Computed values

r2SCAN predicts that Li₂Pd₃Ge (space group P3̄m1, No. 164) has a 450 nm reflectance of 49 %, a 550 nm reflectance of 55 %, a 633 nm reflectance of 63 % and a 650 nm reflectance of 64 %.
r2SCAN gives HfCrFeAl (space group F4̄3m, No. 216) a Js of 0.59 T.
SevenNet-l3i5 (machine-learned potential) predicts that GdMnFeSi₂ (space group I4̄m2, No. 119) has a cell volume per atom of 15.6 Å³ per atom.
r2SCAN gives CaLaRu₆B₄ (space group Pmmm, No. 47) an elastic constant C44 of 64.9 GPa, an elastic constant C55 of 108 GPa and an elastic constant C66 of 106 GPa.
r2SCAN gives Be₄WO₇ (space group F4̄3m, No. 216) an energy above the hull (EAH) of 36 meV per atom, an atomization energy per atom of 6.31 eV per atom, a ρ_calc of 5.04 g/cm³ and an E_form (SOC) of -2.716 eV per atom.
PBEsol gives FeSi-type PdAl a softest optical mode frequency at q = 0 (negative if unstable) of 131.1 cm⁻¹.
HSE06 + spin-orbit coupling predicts that p-type transport in AlN (aluminum nitride) (space group R3m, No. 160) has an absolute Seebeck coefficient S(T = 900 K) at doping level N = 1e+18 cm⁻³ of 822 μV/K, an absolute Seebeck coefficient S(T = 900 K) at doping level N = 1e+19 cm⁻³ of 624 μV/K, an absolute Seebeck coefficient S(T = 900 K) at doping level N = 1e+20 cm⁻³ of 427 μV/K and an absolute Seebeck coefficient S(T = 900 K) at doping level N = 1e+21 cm⁻³ of 239 μV/K.
r2SCAN+rVV10 gives half-Heusler YbPdBi an enthalpy of formation of -0.88 eV per atom.
r2SCAN+rVV10 gives Y2Cl3 (space group C2/m) (at 600 K) a κL of 2.0 W/m-K, a lattice thermal conductivity κ_pure of isotopically pure material of 2.0 W/m-K, a lattice thermal conductivity at a crystallite size of 100 nm of 1.6 W/m-K, a thermal diffusivity α (lattice only) of 1.2 mm²/s, a CV per unit volume of 1.60 MJ/(m³ K) and a heat-capacity-weighted mean anharmonic linewidth relative to frequency (%) of 2.7.
r2SCAN+U gives LiCoMnO₄ (space group Imma, No. 74) a Néel temperature TN of 12 K, a TMF of 30 K, a paramagnetic Curie temperature θp of 18 K, an energy width of the spin-wave spectrum of 13 meV, a highest magnon speed of 0.62 km s⁻¹ and a slowest spin-wave velocity vsw of 0.49 km s⁻¹.
HSE06 predicts that the (001) facet of Y₃VO₇ (space group C222₁, No. 20) (top layer O, then O and YV, from the bulk band edges) has a surface ionization potential of 7.16 eV.
Experiment gives Fe2NiGa (F-43m) a saturation moment per atom of 1.222 μB (inverse Heusler, Hg2CuTi type, SQUID magnetometry). HSEsol gives Fe₂NiGa (space group F4̄3m, No. 216) a net spin moment of 1.45 μ_B/atom.
PBEsol predicts that a substitutional gallium impurity at the lead site (GaPb) in Sr₄HgPb₂ (space group R3̄m, No. 166) (on 1 of 8 sublattice sites) (remark: doubtful) has a ΔE_sub of 1.10 eV.
HSE06 gives Cu2SnS3 (space group Cc) (on the r2SCAN structure) a theoretical bandgap energy of 0.58 eV.
r2SCAN predicts that the (101̄1) facet of ZnP₂N₄ (space group R3̄, No. 148) (top layer ZnN₃, then PN, from the bulk band edges) has a surface electron affinity (EA) of 2.10 eV.
r2SCAN+rVV10 predicts that NaLiIn₂I₄ (space group P2/m, No. 10) has a m*_DOS (electrons) of 0.47 m_0, an effective density of states in the conduction band at 300 K of 8e+18 per cm³, an E_CB2 − E_CB1 of 0.22 eV, a hole effective mass of 0.53 m_0, a m*_DOS,h of 0.68 m_0 and a NV (300 K) of 1.4e+19 per cm³.
MACE-MPA-0 (machine-learned potential) gives PbGe9 (space group I-4m2) (-0.5% biaxial strain in the (100) plane) a strain energy of 0.474 meV per atom and an average in-plane stress (σxx + σyy)/2 (tensile > 0) of -0.612 GPa.
r2SCAN+rVV10 predicts that amorphous Si51La36Al13 oxide (remark: a learned potential made the glass) has a Cahill-Pohl lower limit to the thermal conductivity at 300 K of 0.88 W/m-K, a high-temperature k_min from the Cahill model of 0.97 W/m-K, a compressional wave velocity of 4.97 km s⁻¹ and a transverse sound velocity of 2.63 km s⁻¹.
r2SCAN+rVV10 gives Si(NH3)2F4·2NH3 (space group Cmce) a first-neighbor distance r(N–H) of 1.02 Å and a first-neighbor distance r(Si–F) of 1.69 Å.
PBEsol gives a neutral Si vacancy in ScCu2Si (space group Cmcm) (32-atom cell) a D(E) averaged from about 0.4 eV below to about 0.4 eV above EF of 0.448 states/eV per atom.
r2SCAN gives ordered CoIn₀.₂Al₀.₈ (space group P4/mmm, No. 123) a largest local spin moment inside an integration sphere of 0.90 Bohr magnetons.
MACE-MPA-0 (machine-learned potential) predicts that Ta₂NiRh (space group Pmm2, No. 25) (1/1 superlattice) has a highest zone-center phonon frequency of the computed cell of 176.2 cm⁻¹.
r2SCAN predicts that ZnV₂Se₄ (space group I4₁/amd, No. 141) has a net spin moment of 0.57 μ_B/atom.
r2SCAN gives Ti₄Nb₃Pt₂ (space group P3̄m1, No. 164) an ε2^inter(3 eV) of 16 and an ε2^inter(5 eV) of 11.